Calculated properties

* orthorhombic Ti<sub>3</sub>Ru<sub>2</sub>PtFe<sub>3</sub>Al<sub>3</sub> in No. 44: GGA-PBEsol computed energy gap 0.00 eV
* rhombohedral BiGaGe<sub>2</sub>Te<sub>6</sub> in No. 146, temperature: 600, bands: hse06, carriers: holes, doping: 19: perturbation theory (r²SCAN) high-frequency dielectric constant ε<sub>∞</sub> used in the AMSET calculation 15.6
* monoclinic K<sub>2</sub>UO<sub>2</sub>S<sub>2</sub> in No. 12: r²SCAN S quadrupolar coupling constant C<sub>Q</sub> (absolute value) 8.47 MHz, highest-frequency S NQR line 4.24 MHz
* monoclinic Ni<sub>3</sub>PdTe<sub>8</sub> in No. 12: r²SCAN+rVV10 Fermi-level DOS including spin-orbit effects 0.47 per eV per atom
* anti-Ruddlesden–Popper Ca4As2O in I4/mmm: r²SCAN + SOC Seebeck coefficient S of the undoped material at 900 K -358 μV/K
* GaAs(110)/ZnCN<sub>2</sub>(110) interface: r²SCAN+rVV10 with HSE06 band edges valence band step from the substrate to the film 1.96 eV, conduction band step from the substrate to the film -1.65 eV
* P-3m1 SnSe2(0001) on Pa-3 MgTe2(110): r²SCAN+rVV10 work of separation 0.261 J/m^2, minimum atom–atom distance between film and substrate 2.81 Å, interfacial dipole shift 0.441 eV
* Hf8VMo in P21/m, 2 + 2 superlattice: r²SCAN formation enthalpy 0.06 eV atom⁻¹
* FeScAlCrTe6 in Cm: r²SCAN+rVV10 formation enthalpy -0.53 eV atom⁻¹
* monoclinic NaAuSe<sub>2</sub> in No. 12: GGA-PBEsol mean atomic volume 25.8 A^3/atom; vs experiment: NaAuSe2 (P21/c): volume = 23.74 Å³/atom (diffraction)
* Mn3Fe4V6O24 in P-1, (001) surface, ending in half a plane of O over Fe: r²SCAN+U occupied surface-state energy relative to the VBM 0.22 eV, isotropic surface stress f (tensile positive) 0.2 N/m
* orthorhombic Sr<sub>2</sub>ZnPdO<sub>5</sub> in No. 36, Nd-on-Pd substitution, Δμ from equilibrium with the host's decomposition products: r²SCAN with HSE06 band edges (remark: further charges may be stable) formation energy at the VBM for charge state +1 3.06 eV, formation energy at the VBM for charge state 0 2.31 eV, formation energy at the VBM for charge state -1 2.61 eV